DFT results

Crystal & Symmetry & System & expt. & Theory & Remark & Result \\
\hline
perovskite MgKF₃ & Pm3̄m & point defect Hᵢ & - & r²SCAN with HSE06 band edges & - & transition level above valence band (+1/0) 6.46 eV; transition level below conduction band (+1/0) 3.15 eV; transition level above valence band (0/-1) 6.60 eV; transition level below conduction band (0/-1) 3.01 eV \\
TiC(100) grown on ZnSnO₃(112̄0) & - & - & - & r²SCAN+rVV10 & this method failed a lab check: work of separation & work of separation 1.84 J/m² \\
CuPtMn₂ & I4̄m2 & - & - & DFT-r2SCAN & metallic, and in good metals electrons carry most of the heat & bulk over shear modulus 2.06; longitudinal sound speed 4.65 km/s; transverse sound speed 2.52 km/s; mean sound speed 2.82 km/s; Debye temperature 350 K; minimum lattice thermal conductivity 0.94 W/(m K) \\
Ga₂₅In₂Hf₉ & C2/m & dopants on nearby sites & - & DFT-r2SCAN & - & shortest distance between the two In atoms 2.875 Å \\
zinc-blende CdSe & F4̄3m & - & - & HSE06+D3 & - & magnetic moment 0.00 μB/atom \\
Bi₂La₄O₉ & P1 & - & - & DFT-HSE06 & - & formation energy -2.68 eV/atom \\
MoNbGeAs₃ & Cm & - & - & DFT-r2SCAN & - & volume 17.6 Å³/atom \\
C4H3BrO4 & P-1 & - & - & r²SCAN+rVV10 & - & electrons per atom (filled shells, C 2p) 2.2; band centre from the valence band top (filled shells, C 2p) -5.09 eV; electrons per atom (filled shells, H 1s) 0.5; band centre from the valence band top (filled shells, H 1s) -6.64 eV; electrons per atom (filled shells, O 2p) 4.6; band centre from the valence band top (filled shells, O 2p) -3.68 eV \\
Ga₄CrV₄ & I4/mmm & - & - & DFT-r2SCAN & - & calculated band gap 0.00 eV \\
In₃SbTe₂ & P3̄m1 & - & - & DFT-HSE06 & - & calculated band gap with spin-orbit coupling 0.00 eV \\
Sc₂CaO₄ & Cmcm & point defect F_O, Wyckoff 4c, x = 0, y = 0.45, z = 0.25, in the chemical potential limit that most favors the defect & - & r²SCAN with HSE06 band edges & further charges may be stable & formation energy with Fermi level in mid gap -1.83 eV \\
inverse spinel SnMg₂O₄ & Imma & point defect Oᵢ, at the chemical potential limit most favorable to the defect & - & r²SCAN with HSE06 band edges & further charges may be stable & formation energy with Fermi level in mid gap 3.03 eV \\
Ni₃B(010) grown on Sb₂Te₃(0001) & - & - & - & r²SCAN+rVV10 & - & shortest distance across 2.45 Å; interface dipole 0.53 eV \\
NaCs₂Cl₃ & Cmcm & - & - & r²SCAN+rVV10 & - & energy above hull 50 meV/atom; cohesive energy 3.33 eV/atom; density 3.25 g/cm³ \\
minium (Pb₃O₄) & - & - & formation enthalpy -718.4 kJ/mol (298.15 K) & r²SCAN+D3 & - & formation energy -1.18 eV/atom \\
C6H8AgIN2 & P-1 & - & - & r²SCAN+rVV10 & - & elastic constant (C11) 19.6 GPa; elastic constant (C12) 10.5 GPa; elastic constant (C13) 12.8 GPa; elastic constant (C22) 13.4 GPa; elastic constant (C23) 11.5 GPa; elastic constant (C33) 21.7 GPa \\
WSi₂(001) grown on NaF(100) & - & - & - & r²SCAN+rVV10 & this method failed a lab check: work of separation & work of separation 0.374 J/m² \\
Al₂Ga₃Zn₂ & Immm & - & - & DFT-r2SCAN & - & quadrupole coupling size (Al) 1.42 MHz; highest NQR line (Al) 0.417 MHz \\
Cu₂Pt₂La₃Ge₄ & Immm & - & - & DFT-r2SCAN & - & mean interband ε2 from 800 to 2500 nm 29 \\
ScAgP₂S₆ & P3̄1c & - & volume 21.28 Å³/atom (diffraction) & r²SCAN+rVV10 & - & volume 21.2 Å³/atom \\
Ca3Mg2Cu & Cmcm & - & - & DFT-r2SCAN & - & nearest neighbours (Mg–Cu) 2.79 Å; nearest neighbours (Ca–Cu) 3.00 Å \\
ZnY₅Sb₄(310) surface & I4/m & - & - & DFT-r2SCAN & - & surface energy 0.60 J/m2 \\
Na2InGa3I6 & C2/m & - & - & r²SCAN+rVV10 & - & volume 35.3 Å³/atom \\
Bi2TeI & R-3m & - & - & r²SCAN + spin-orbit coupling & The undoped crystal's own electrons and holes change the coefficient by 10 μV/K or more up to 10²⁰ per cm³ at 300 K, up to 10²⁰ at 600 K and up to 10²¹ at 900 K, and the second set's often at heavier doping and lower temperature too. Those values, of which some even have their sign reversed, hang on the overlap, and on giving electrons and holes the same relaxation time. r2SCAN can close a real gap. HSE06 gives these bands no gap & undoped Seebeck coefficient (600 K) -5 μV/K \\
alpha-Al₂O₃ & R3̄c & Oᵢ-Oᵢ complex & - & DFT-HSE06 & - & metastable transition level above valence band (0/-1) 4.63 eV; metastable transition level below conduction band (0/-1) 3.47 eV; metastable transition level above valence band (-1/-2) 3.49 eV; metastable transition level below conduction band (-1/-2) 4.61 eV; metastable transition level above valence band (-2/-3) 5.13 eV; metastable transition level below conduction band (-2/-3) 2.97 eV \\
LuBi2O4Br & P4/mmm & at 300 K & - & DFT-r2SCAN & - & lattice thermal conductivity (a) 8.4 W/(m K); lattice thermal conductivity (b) 8.4 W/(m K); lattice thermal conductivity (c) 1.3 W/(m K) \\
Zn₂Ba & Imma & point defect La_Ba, 1/8 substitution & - & MS-B86bl & - & density of states within about 0.4 eV of the Fermi level 0.648 states/eV per atom \\
Ba₂Si₅N₈(010) surface & Pmn2₁ & top layer Si, then 2 N & - & DFT-r2SCAN & - & outer atoms move out from slab middle (Si) -0.05 Å \\
NiKO₂ & C2/m & - & - & r²SCANh & - & calculated band gap 2.44 eV \\
MgCu₂(110) contact to BeS(110) & - & - & - & r²SCAN+rVV10 with HSE06 band edges & this method failed a lab check: a barrier's change between two metals on one substrate & electron barrier 1.53 eV; hole barrier 2.54 eV \\
Cd₅S₄Se(100) surface & I4̄ & 13.9 Å thick & - & DFT-PBEsol & - & surface electron affinity 4.99 eV \\
W₂SrBaO₈ & I4̄ & - & - & PET-OMat-S (machine-learned potential) & - & shear modulus (Hill average) 25.04 GPa; Young's modulus (Hill average) 65.58 GPa; highest zone-centre vibration of the computed cell 868.3 cm⁻¹; energy of mixing from BaWO4 and SrWO4 in the I41/a structure 9.810 meV/atom; Poisson's ratio (Hill average) 0.309; longitudinal speed of sound in a polycrystal 3.878 km/s \\